Calculated properties

Calculations on Mg2Ni2Zn [P4/mbm] with r2SCAN yield an unscreened plasma energy of the conduction electrons of 5.17 eV, a lowest unscreened intraband plasma energy over electric-field directions of 4.49 eV, a lowest plasmon excitation energy of 12.99 eV, a plasmonic figure of merit −ε′/ε″ at 633 nm of 0.03, a solar-weighted absorptance of an optically thick sample of 38 % and a luminous transmittance T_lum for a 10 nm thin film of 24 %.

Calculations on CaFeO6Ti2 [P42/nmc] with r²SCAN+U yield a magnetization M of 0.40 μB/atom.

With r²SCAN+rVV10, we obtain for tetragonal CaO2(001) with a cubic SrF2(110) overlayer a separation work of 0.638 J/m², a smallest cross-interface atomic separation of 2.31 Å and an interfacial dipole shift of -0.871 eV.

With PBEsol+SOC, we obtain for NiSe [Fm-3m] a DOS within ~0.4 eV of EF of 0.758 states/eV per atom.

Calculations on L13 CuPt3 with r2SCAN yield a ΔHf of -0.14 eV atom⁻¹.

Calculations on FeGe2Zr6 [P-62m] with r2SCAN yield an average spin moment per Fe atom including induced moments of 2.87 μ_B.

With r2SCAN, we obtain for La2CuGe2 [C2/m] a principal component of the electric field gradient at the copper site of 6.24 ×10²¹ V/m², a modulus of the copper nuclear quadrupole coupling e²Qq/h of 33.2 MHz and a Cu NQR frequency ν_NQR (highest line) of 16.7 MHz.

With LDA, we obtain for Rb2CdF2I2 [I4/mmm] (-0.5% biaxial strain in the (001) plane) a theoretical minimum direct band gap of 2.256 eV.

Calculations on CdGaSbSe [R3m] with r²SCAN+rVV10 and r²SCAN yield a maximum e33 over all directions of 0.08 C m⁻², a longitudinal piezoelectric d constant maximised over direction of 0.8 pC/N, a maximum piezoelectric strain constant in shear of 0.8 pC/N, a magnitude of the hydrostatic piezoelectric coefficient dh of 0.7 pC/N, a longitudinal g_max of 7.2 mV m/N and a largest electromechanical coupling k_t² of 0.1 %.

Calculations on Ge5La12Mg [Immm] with r2SCAN yield an occupation n_4p per Ge atom of 2.8 and a normalized first moment of the occupied Ge 4p projected density of states about EF of -2.12 eV.

With r2SCAN, we obtain for Gd3FeO6 [Cmc21] a shear modulus μ of 60 GPa and a modulus of elasticity in tension of 158 GPa.

With r2SCAN, we obtain for Na3Ag2SbO6 [C2/m] a hull distance of 35 meV per atom, an E_coh per atom of 3.63 eV atom⁻¹, a density of 5.53 g/cm^3 and a formation energy per atom including spin-orbit coupling of -1.244 eV atom⁻¹.

Calculations on Cr2H9Na3 [P-3m1] with r²SCAN shifted to the HSE06 gap yield a real part of the refractive index at 589 nm with the electric field perpendicular to c of 1.87 and a real part of the refractive index for E ∥ c at 589 nm of 1.84.

With r2SCAN, we obtain for RuCuZn4 [Amm2] a shear modulus μ of 35 GPa and a modulus of elasticity in tension of 96 GPa.

Calculations on AuNb5Pd4 (110) [P4/mmm] (7.9 Å slab) with BEEF-vdW yield a work function φ of 4.41 eV.

With MACE-MPA-0 (machine-learned potential), we obtain for AgHfPt6 [Amm2] a bulk modulus of 201 GPa.

With PBEsol, we obtain for chalcopyrite silver gallium sulfide [I-42d] (+1% [100] uniaxial strain) a volume of 21.0 Å^3/atom. Experimentally, unstrained AgGaS2 (I-42d) has a volume of 21.15 Å³/atom (diffraction).

Calculations on CdCu3F12K2 [R-3m] with r2SCAN yield a magnetization M of 0.08 μB/atom.

Calculations on GaAl3As4 [P-43m] with r2SCAN yield a phonon contribution to the Helmholtz free energy (T = 50 K) of 42 meV per atom, a phonon contribution to the Helmholtz free energy (T = 100 K) of 39 meV per atom, a phonon contribution to the Helmholtz free energy (T = 200 K) of 24 meV per atom, a phonon contribution to the Helmholtz free energy (T = 298 K) of 0.0 meV per atom, a phonon contribution to the Helmholtz free energy (T = 600 K) of -116 meV per atom and a phonon contribution to the Helmholtz free energy (T = 1000 K) of -328 meV per atom.

Calculations on holes in kesterite BeCu2Se4Sn with r²SCAN with spin–orbit coupling (remark: The undoped crystal's own electrons and holes change the coefficient by 10 μV/K or more up to 10¹⁸ per cm³ at 600 K and up to 10¹⁹ at 900 K, and the second set's often at heavier doping and lower temperature too. Those values, of which some even have their sign reversed, hang on the gap, and on giving electrons and holes the same relaxation time. r2SCAN usually makes a gap too narrow. HSE06 gives these bands a gap of 1.12 eV) yield a 300 K Seebeck coefficient when doped to 1e+18 carriers per cubic centimeter of 555 μV K⁻¹, a 300 K Seebeck coefficient when doped to 1e+19 carriers per cubic centimeter of 360 μV K⁻¹, a 300 K Seebeck coefficient when doped to 1e+20 carriers per cubic centimeter of 185 μV K⁻¹ and a 300 K Seebeck coefficient when doped to 1e+21 carriers per cubic centimeter of 73 μV K⁻¹.

With LDA, we obtain for a (110)-oriented slab of Cu2PdPt (≈8 Å thick, Cu → Au substitution at the outermost Cu sites) a work function φ of 5.77 eV.

With rev-vdW-DF2, we obtain for nitrogen [P63/mmc] an electron effective mass of 1.81 m_e.

With r²SCAN+SOC, we obtain for Hf5N4 [R-3m] a DOS within ~0.4 eV of EF of 0.402 states/eV per atom.

With r²SCAN+rVV10, we obtain for tin sesquiselenide [Cc] a ΔHf of -0.33 eV atom⁻¹.

With r²SCAN+rVV10, we obtain for Pm-3m CsAu(110) on Pmc21 AlInN2(100) [wurtzite (11-20)] a separation work of 0.731 J/m², a smallest cross-interface atomic separation of 2.46 Å and an interfacial dipole shift of -2.75 eV.

Calculations on AgF6GaNi [P-31c] with r²SCAN+U yield an average Ag vibrational frequency ωav of 83 cm^-1, an average Ni vibrational frequency ωav of 232 cm^-1, an average Ga vibrational frequency ωav of 253 cm^-1 and an average F vibrational frequency ωav of 310 cm^-1.

Calculations on CdHgTe4Zn2 [P-42m] with PET-OMat-S+D3(BJ) (machine-learned potential) yield a ΔHf of -0.29 eV atom⁻¹.

Calculations on the (100) surface of PdCuIn4 [I422] (6.6 Å film) with HSE06 (remark: doubtful) yield a work function φ of 4.12 eV.

Calculations on GaTe [C2/m] with r²SCAN+rVV10 yield a ΔHf of -0.33 eV atom⁻¹.

With r²SCAN+rVV10, we obtain for orthorhombic MoO3(100) with a TiSi2(111) [Fddd] overlayer (remark: this method failed a lab check: work of separation) a separation work of 1.15 J/m².

With r²SCAN+rVV10, we obtain for Rb5NpS6 [C2/m] a hull distance of 118 meV per atom, an E_coh per atom of 3.59 eV atom⁻¹, a density of 3.74 g/cm^3 and a formation energy per atom including spin-orbit coupling of -1.321 eV atom⁻¹.

Calculations on HgSe3Zn2 [Cc] with r²SCAN+rVV10 yield a Bader partial charge averaged over Hg sites of 0.43 e, a Bader partial charge averaged over Zn sites of 0.83 e and a Bader partial charge averaged over Se sites of -0.70 e.